cesium lithium tantalum oxide (CsLi₆TaO₆) (R3̄m, No. 166) was studied in DFT (r2SCAN), where its electron effective mass equals 2.20 electron masses.

Sr2Bi2O7 (C2/m) was studied in HSE06+BSE, where its binding energy of the lowest direct exciton equals 1.113 eV and its energy of the lowest bright exciton equals 1.953 eV.

Within DFT (r2SCAN), zirconium copper oxide (Zr₆CuO) (P1̄, No. 2) is found to have an elastic constant (C45) of -4.9 GPa, an elastic constant (C46) of 3.5 GPa and an elastic constant (C56) of -5.4 GPa.

Within r²SCAN+U, Li2Co(SO4)2 (P21/c) is found to have an electrons per atom (filled shells, Co 3d) of 7.2, a band centre from the valence band top (filled shells, Co 3d) of -2.30 eV, an electrons per atom (filled shells, S 3p) of 1.2, a band centre from the valence band top (filled shells, S 3p) of -6.69 eV, an electrons per atom (filled shells, O 2p) of 5.0 and a band centre from the valence band top (filled shells, O 2p) of -3.42 eV.

magnesium niobium oxide (Mg₃Nb₂O₈) (Cmce, No. 64) was studied in DFT (r2SCAN), where its mean Bader basin volume (Mg) equals 4.6 Å³, its mean Bader basin volume (Nb) equals 11.1 Å³ and its mean Bader basin volume (O) equals 14.9 Å³.

Within hybrid DFT (HSE06), In2LuAlS6 (R3) is found to have a theoretical band gap of 2.48 eV.

Within r²SCAN+rVV10 shifted to the HSE06 gap, Pm₂GeCl₂ (R3̄m, No. 166) is found to have a refractive index at long wavelengths of 3.63, an electronic permittivity of 13.2, a refractive index at 589 nm of 1.96, a birefringence at long wavelengths of 1.299, a birefringence at 589 nm of 1.611 and an onset of direct absorption at 1 per μm of 0.83 eV.

Within DFT (r2SCAN), the (112̄0) surface of neodymium zinc germanide (Nd₂Zn₁₅Ge₂) (R3̄m, No. 166) is found to have an adsorption energy of whole N2 in r2SCAN of -0.39 eV.

cesium uranium cadmium arsenide (Cs₂UCd₂As₄) (C2/m, No. 12) was studied in r²SCAN+rVV10, where its mean Bader basin volume (Cs) equals 38.1 Å³, its mean Bader basin volume (U) equals 20.8 Å³, its mean Bader basin volume (Cd) equals 20.8 Å³ and its mean Bader basin volume (As) equals 33.0 Å³.

Al₂AsSb (P4̄m2, No. 115) (-1.5% [110] uniaxial strain, lateral dimensions fixed) was studied in PBEsol+D3(BJ), where its energy relative to the unstrained cell equals 1.841 meV/atom and its uniaxial stress, positive in tension equals -1.464 GPa.

Within DFT (r2SCAN), Sr₅Al₁₀Si₁₄O₄₈ (P1, No. 1) is found to have an energy above hull of 35 meV/atom, a cohesive energy of 6.40 eV/atom and a density of 2.96 g/cm³.

Within DFT (r2SCAN), CaAg6Ga4 (P-6m2) is found to have a permittivity at 633 nm (ε1) of -16 and a permittivity at 633 nm (ε2) of 14.

An atomically thin sheet of tungsten molybdenum oxide (WMo₂O₈) (P3̄m1, No. 164) (1L) was studied in DFT-LDA, where its cleavage energy equals 0.57 J/m².

Y₂GeSi₂ (Immm, No. 71) was studied in DFT (r2SCAN), where its elastic constant (C44) equals 53.9 GPa, its elastic constant (C55) equals 78.3 GPa and its elastic constant (C66) equals 50.2 GPa.

Within DFT (r2SCAN), intermetallic V₂CrFe (P4/mmm, No. 123) is found to have a nearest neighbours (V–Cr) of 2.54 Å and a nearest neighbours (V–Fe) of 2.54 Å.

lithium vanadium sulfide (LiVS₂) (R3̄m, No. 166) was studied in r²SCAN+rVV10, where its density equals 3.24 g/cm³, its energy above competing phases equals 16 meV/atom and its cohesive energy equals 4.54 eV/atom.

Within r²SCAN+rVV10, manganese iridium antimonide (MnIrSb₆) (C2/m, No. 12) is found to have a magnetic moment of 0.00 μB per atom.

Within hybrid DFT (HSE06), the (010) surface of BaMn₃(PO₄)₃ (Imma, No. 74) (top layer half a plane of O, then half a plane of BaPO₂, half a plane of O and MnO₂, from the bulk band edges) is found to have a surface ionization energy of 6.76 eV.

Within r²SCAN+U, Rb2NaNiF6 (I4/mmm) is found to have a field gradient Vzz (Rb) of -1.08 ×10²¹ V/m², a field gradient's asymmetry (Rb) of 0.00, a quadrupole coupling size (Rb) of 3.49 MHz, a highest NQR line (Rb) of 1.74 MHz, a field gradient Vzz (Na) of 0.69 ×10²¹ V/m² and a field gradient's asymmetry (Na) of 0.00.

Within DFT (r2SCAN), intermetallic Sr₂Zn₄In₃Sn (P4̄m2, No. 115) is found to have a wavelength (dip in reflectance) of 490 nm and a reflectance (dip in reflectance) of 54 %.

Experiment gives unstrained Ge (P43212) a volume of 20.45 Å³/atom (diffraction). Ge (P43212) (-1.5% biaxial strain in the (100) plane) was studied in GFN1-xTB (tight binding), where its volume equals 21.9 Å³ per atom.

Within BEEF-vdW, niobium aluminum nitride (NbAlN) (P4/nmm, No. 129) (remark: doubtful: the cell is unstable against strain in DFT) is found to have an elastic constant C44 of 120.2 GPa, a Poisson's ratio (Hill average) of 0.263, a longitudinal speed of sound in a polycrystal of 7.039 km/s, a transverse speed of sound in a polycrystal of 3.990 km/s and an elastic Debye temperature of 570.1 K.

intermetallic Co₄ZnAl₅ (P4/mmm, No. 123) was studied in DFT (r2SCAN), where its nearest neighbours (Co–Al) equals 2.41 Å and its nearest neighbours (Zn–Al) equals 2.68 Å.

intermetallic Sr₂RhPdAl₄ (Amm2, No. 38) was studied in DFT (r2SCAN), where its field gradient Vzz (Rh) equals 8.38 ×10²¹ V/m², its field gradient's asymmetry (Rh) equals 0.04, its field gradient Vzz (Pd) equals 8.86 ×10²¹ V/m², its field gradient's asymmetry (Pd) equals 0.27, its quadrupole coupling size (Pd) equals 141 MHz and its highest NQR line (Pd) equals 41.8 MHz.